Q: What does r²SCAN shifted to the HSE06 gap + SOC give for BaSr5Te6 (space group C2/m)?
A: The refractive index at long wavelengths is 2.33, the electronic permittivity is 5.42, the refractive index at 589 nm is 2.51, the birefringence at long wavelengths is 0.001, the birefringence at 589 nm is 0.001 and the onset of direct absorption at 1 per μm is 2.83 eV.

Task: estimate the rev-vdW-DF2 result for monoclinic C₂I₄ (space group P2₁/c) (external pressure of 2 GPa).
Answer: calculated smallest direct gap 2.240 eV

Task: estimate the r²SCAN with HSE06 band edges result for a P-site vacancy (VP) in monoclinic Zn₂Ge₂AsP₃ (space group C2) (2b (0, 0.76, 0.5)) (remark: further charges may be stable).
Answer: emission width at 300 K (electron capture at charge 0) 0.24 eV

Q: What does r²SCAN give for the (001) surface of Nb2P4O15 (space group P21) (ending in O over 2 O)?
A: The surface energy is 1.01 J/m2.

Q: What does r²SCAN+U+rVV10 give for monoclinic NH₄VO(PO₄)·H₂O (space group P2₁)?
A: The nearest neighbours (H–O) is 0.98 Å, the nearest neighbours (N–H) is 1.02 Å, the nearest neighbours (P–O) is 1.50 Å and the nearest neighbours (V–O) is 1.61 Å.

Task: estimate the r²SCAN result for monoclinic palladium carbide Pd₃C₂ (space group C2/m) (remark: the magnetic order is undecided).
Answer: net magnetic moment 0.09 μB/atom

Task: estimate the r²SCAN+rVV10 result for a B1 LiF (100)/rhombohedral LiCoO₂ (0001) stack, coincidence cell 2.
Answer: work of separation 0.714 J/m², shortest distance across 1.80 Å and interface dipole 1.61 eV

Q: What does vdW-DF2 give for rhombohedral disilicon hexabromide (SiBr₃) (space group R3̄)?
A: The volume is 34.4 Å³/atom.
In the lab, SiBr3 (C2/m) shows a volume of 33.76 Å³/atom (173 K, diffraction).

Q: What does r²SCAN+rVV10 shifted to the HSE06 gap give for rhombohedral Ra₂CuO₂Br (space group R3̄m)?
A: The refractive index at long wavelengths is 1.86, the electronic permittivity is 3.45, the refractive index at 589 nm is 1.91, the birefringence at long wavelengths is 0.046, the birefringence at 589 nm is 0.061 and the Abbe number is 23.

Task: estimate the r²SCAN+rVV10, from the optical spectrum result for tetragonal intermetallic Ti₂NbBi (space group P4/mmm).
Answer: plasma energy of the free electrons 3.86 eV

Task: estimate the r²SCAN+rVV10 result for Cs2PbGeBr6 (space group Fm-3m).
Answer: field gradient Vzz (Cs) 0.00 ×10²¹ V/m², field gradient Vzz (Pb) 0.00 ×10²¹ V/m², field gradient Vzz (Ge) 0.00 ×10²¹ V/m², field gradient Vzz (Br) 24.3 ×10²¹ V/m², field gradient's asymmetry (Br) 0.00 and quadrupole coupling size (Br) 181 MHz

Q: What does r²SCAN give for monoclinic Ag₂Ga₂GeO₆ (space group C2/m)?
A: The formation energy is -1.48 eV/atom.